formula & symmetry & case & method & remark & result & experimental value \\
\hline
YAmV$_2$O$_8$ & I$\bar{4}$m2 & - & r2SCAN & - & hole mass (along c) 18 m_e & - \\
double perovskite Sr$_2$LaBiO$_6$ & - & T = 300 K & r2SCAN & - & frequency below which heat is carried in 100 nm grains (50%) 55 cm-1; frequency below which heat is carried in 100 nm grains (90%) 185 cm-1 & - \\
LiPbPaS$_4$ & Imma & - & r2SCAN+rVV10 & - & mean Bader charge (Li) 0.91 e; mean Bader charge (Pb) 1.07 e; mean Bader charge (Pa) 2.34 e; mean Bader charge (S) -1.08 e & - \\
SiC & P-6m2 & -1% uniaxial strain along [11-20] & r2SCAN+rVV10 & without LO-TO splitting & highest zone-center phonon 1039 cm⁻¹ & unstrained SiC (3C (zinc blende), F-43m): highest zone-centre phonon = 797.5 cm⁻¹ (292 K, FTIR reflectance) \\